| crystal | symmetry | case | method | remark | result | experiment |
|---|---|---|---|---|---|---|
| CdAlSbTe | Pmn21 | - | r2SCAN meta-GGA | - | V/N 32.0 Å³/atom | - |
| CNb2 | P-3m1, no. 164 | under an applied pressure of 6 GPa | DFT-LDA | - | electronic density of states near the Fermi level (within about 0.2 eV) 0.514 states/eV per atom; mean Fermi velocity ⟨v_F⟩ 3.172 10⁵ m/s | - |
| GaTe | R3m, no. 160 | 2D form, 2 monolayers | PET-MAD-S 1.6+D3(BJ) (machine-learned potential) | - | cleavage energy 0.27 J m⁻² | - |
| Cl3I3Sn | P-1, no. 2 | - | r²SCAN+rVV10 | - | calculated Kane energy at the minimum direct band gap 0.15 eV | - |
| Ba2Ga2Se | R-3m, no. 166 | - | r²SCAN+rVV10 | - | current spin polarization P (majority minus minority) 0.0 %; RMS Fermi velocity v_F,rms 3.81 10⁵ m/s; ω_p,min over all directions 1.22 eV; electron mean free path–resistivity product λρ_0 53.0 10⁻¹⁶ Ω m²; product of bulk resistivity and mean free path along the most favourable axis 42.3 10⁻¹⁶ Ω m²; resistivity times electron mean free path along the axis where the product is largest 107.3 10⁻¹⁶ Ω m² | - |
| 2H-Ge | - | under an applied pressure of 6 GPa | DFT (PBEsol) | doubtful | lowest zone-centre optic mode frequency (negative when imaginary) 44.83 cm-1 | - |
| Na2MnTe2 | Ibam | - | r²SCAN+rVV10 | - | largest local moment 4.20 μ_B; saturation magnetisation μ_0M_s 0.00 T; E(lowest non-FM order) − E(FM) -198 meV per magnetic atom | - |
| Pt | - | - | DFT (PBEsol) | - | electronic density of states near the Fermi level (within about 0.2 eV) 1.776 states/eV per atom; mean Fermi velocity ⟨v_F⟩ 4.315 10⁵ m/s; G_VRH 66.72 GPa; Hill Young's modulus E_H 185.8 GPa; elastic stiffness coefficient c11 358.2 GPa; elastic stiffness coefficient c12 253.5 GPa | shear modulus = 63 GPa, Young's modulus = 168 GPa (293 K), C11 = 346.7 GPa (fcc, 298 K), C12 = 245.8 GPa (single crystal, 300 K, inelastic X-ray scattering) |
| N3Ta2W | P-6m2, no. 187 | - | PET-MAD-S 1.6 (machine-learned potential) | - | formation energy -0.93 eV atom⁻¹ | - |
| Na3LuTiO5 | P1 | - | HSE06 hybrid DFT | - | calculated band-gap energy 4.98 eV | - |
| Cr2S3 | R-3c, no. 167 | - | HSE06 hybrid DFT | - | calculated band-gap energy 1.48 eV | Cr2S3 (phase not stated): band gap = 0.9 eV |
| B2CLaRh2 | I4/mmm, no. 139 | - | r2SCAN meta-GGA | - | V/N 13.0 Å³/atom | - |
| C2MgN2Pt | R-3m, no. 166 | - | r2SCAN meta-GGA | - | formation energy -0.25 eV atom⁻¹ | - |
| ScAlN2 | P-4m2 | -0.75% biaxial strain in the (100) plane | DFT-LDA | - | hole eff. mass (directional harmonic avg.) 1.857 m0 | - |
| ordered PbS0.5Te0.5 | R-3m, no. 166 | - | DFT (PBEsol) | - | unit-cell parameter a 4.362 angstrom; c-axis length 21.34 angstrom; calculated density 8.133 g/cm^3; average nearest-neighbor distance 3.033 angstrom | - |
| Si2Sr | P6/mmm, no. 191 | - | r²SCAN+D3(BJ)-ATM | - | lowest zone-centre optic mode frequency (negative when imaginary) -84.90 cm-1 | - |
| Li8VO6 | R-3 | - | r2SCAN meta-GGA | - | calculated E_g^dir 0.82 eV | - |
| FeGaSe4Tl2 | P-4m2, no. 115 | - | r²SCAN+rVV10, averaged at 300 K | - | avg. m_h* 0.85 m0 | - |
| AlCdGaTe4 | I-4, no. 82 | - | r²SCAN+rVV10 | - | calculated density 5.32 g/cm^3; formation energy with respect to competing phases 0 meV/atom; E_coh per atom 3.09 eV atom⁻¹ | - |
| Cu2GeMg | Fm-3m, no. 225 | - | DFT (PBEsol) | - | lowest zone-centre optic mode frequency (negative when imaginary) 99.33 cm-1 | - |
| F4MgSr | Cmc21, no. 36 | - | a hybrid's calculation of manganese's light (HSE06 ΔSCF on r²SCAN+U's structure, scaled to measurement) | - | Mn²⁺ emission energy 2.00 eV | - |
| BeSeTeZn | R3m, no. 160 | uniaxial strain ∥ [0001]: +1% | DFT (PBEsol) | - | unit-cell parameter a 3.965 angstrom; c-axis length 19.61 angstrom; calculated density 5.241 g/cm^3; average nearest-neighbor distance 2.330 angstrom; shortest Zn–neighbor distance in the first coordination shell 2.445 angstrom; maximum distance from Zn to its first-shell neighbors 2.631 angstrom | - |
| Cs3MgI4Br | I4/mcm | - | r²SCAN+rVV10 | - | modulus of rigidity (G) 6.9 GPa; tensile modulus 17.3 GPa | - |
| K2HgSiS4 | I-4 | gap: HSE06, wavelength: 1064, thickness: 500 | PBE with independent particles and HSE06's gap, where absorption reaches 1 per μm | by direct transitions alone, 0.23 eV above the indirect gap | absorption onset (α = 1 μm⁻¹) 3.20 eV | - |